tetragonal ScMgZr$_{2}$ (P4mm) by r2SCAN => energy above hull 45 meV/atom, cohesive energy 4.27 eV/atom, states at Fermi level 1.11 per eV per atom, unenhanced Sommerfeld coefficient 10.44 mJ/(mol K²), density 4.48 g/cm³
ZrTeSeS (P21/m) by r2SCAN+rVV10 => energy above hull 53 meV/atom, cohesive energy 4.77 eV/atom, states at Fermi level 0.06 per eV per atom, unenhanced Sommerfeld coefficient 0.52 mJ/(mol K²), density 5.58 g/cm³, formation energy with spin-orbit coupling -1.207 eV/atom
tetragonal MnNiPtZn (I$\bar{4}$m2) by r2SCAN => energy above hull 18 meV/atom, cohesive energy 4.25 eV/atom, states at Fermi level 0.19 per eV per atom, unenhanced Sommerfeld coefficient 1.80 mJ/(mol K²), density 11.76 g/cm³, formation energy with spin-orbit coupling -0.479 eV/atom
tetragonal Y$_{2}$ScSn$_{2}$ (P4/mbm) by r2SCAN => energy above hull 61 meV/atom, cohesive energy 4.55 eV/atom, states at Fermi level 0.75 per eV per atom, unenhanced Sommerfeld coefficient 8.85 mJ/(mol K²), density 5.68 g/cm³, formation energy with spin-orbit coupling -0.793 eV/atom
orthorhombic NbMoIrPt (Pmmm) by r2SCAN => energy above hull 15 meV/atom, cohesive energy 6.74 eV/atom, states at Fermi level 0.47 per eV per atom, unenhanced Sommerfeld coefficient 4.48 mJ/(mol K²), density 15.52 g/cm³, formation energy with spin-orbit coupling -0.522 eV/atom
tetragonal Mg$_{9}$InAl$_{2}$ (P4/mmm) by r2SCAN => energy above hull 17 meV/atom, cohesive energy 2.11 eV/atom, states at Fermi level 0.40 per eV per atom, unenhanced Sommerfeld coefficient 11.3 mJ/(mol K²), density 2.53 g/cm³
NaCl-type thorium monocarbide (ThC) by r2SCAN => energy above hull 0.0 meV/atom, cohesive energy 7.19 eV/atom, states at Fermi level 0.40 per eV per atom, unenhanced Sommerfeld coefficient 1.86 mJ/(mol K²), density 10.51 g/cm³, formation energy with spin-orbit coupling -0.438 eV/atom; vs measured: cohesive energy = 1435 kJ/mol (heats of formation), Sommerfeld coefficient = 2.92 mJ/(mol K²), density = 10.6 g/cm³ (cubic, 298 K), formation enthalpy = -123.8 kJ/mol (298 K, standard enthalpy of formation)
tetragonal CaRhAuGa$_{2}$ (P4/nmm) by r2SCAN => energy above hull 95 meV/atom, cohesive energy 3.99 eV/atom, states at Fermi level 0.46 per eV per atom, unenhanced Sommerfeld coefficient 5.45 mJ/(mol K²), density 8.26 g/cm³, formation energy with spin-orbit coupling -0.666 eV/atom